* K5CoPoO2 (space group No. 123): HSE06 calculated least direct gap 2.17 eV, calculated band gap with spin-orbit coupling 2.14 eV
* orthorhombic barium plutonate: r²SCAN+U calculated least direct gap 1.39 eV, calculated band gap with spin-orbit coupling 1.27 eV
* Cs2RbTlF6 (space group No. 225): HSE06 calculated least direct gap 6.11 eV, calculated band gap with spin-orbit coupling 5.70 eV, calculated least direct gap with spin-orbit coupling 6.09 eV
* MnV2O5 (space group No. 63): HSE06 calculated least direct gap 3.60 eV, density 3.73 g/cm³, energy above competing phases -26 meV/atom
* barium tellurite (space group No. 11): GW (G0W0 from r²SCAN) calculated least direct gap 4.91 eV, quasiparticle weight at valence top 0.78, quasiparticle weight at conduction bottom 0.81, calculated band gap with spin-orbit coupling 4.87 eV, calculated least direct gap with spin-orbit coupling 4.90 eV; vs lab value: smallest direct gap = 3.8 eV (powder, diffuse reflectance), band gap = 3.7 eV (powder, diffuse reflectance)
* NbMoO4 (space group No. 65): HSE06 calculated least direct gap 0.94 eV, density 5.98 g/cm³, energy above competing phases 32 meV/atom
* La2Si2O7 (space group C2/m): HSE06 calculated least direct gap 6.31 eV
* Y2ZrO5 (space group No. 62): HSE06 calculated least direct gap 4.61 eV, calculated band gap with spin-orbit coupling 4.61 eV
* Ba7CuFe6F34 (space group No. 12): HSE06 calculated least direct gap 4.52 eV
* magnesium formate dihydrate (space group No. 14): r²SCAN+rVV10 calculated least direct gap 5.54 eV
* ZrTiF6 (space group Fm-3m): r²SCANh calculated least direct gap 1.47 eV, density 3.02 g/cm³, energy above competing phases 33 meV/atom
* KP3O8 (space group P-3): r2SCAN calculated least direct gap 6.19 eV
* hexagonal HoInO3: HSE06 (remark: 4f levels left out) calculated least direct gap 3.76 eV, calculated band gap with spin-orbit coupling 3.49 eV
* C11H15N3O5 (space group P-1): HSE06 calculated least direct gap 4.35 eV, calculated band gap with spin-orbit coupling 4.35 eV
* B3 beryllium sulphide, on the r2SCAN structure: LC-ωPBE calculated least direct gap 12.03 eV
* langbeinite-type Cs2Ca2Be3F12: r2SCAN calculated least direct gap 8.09 eV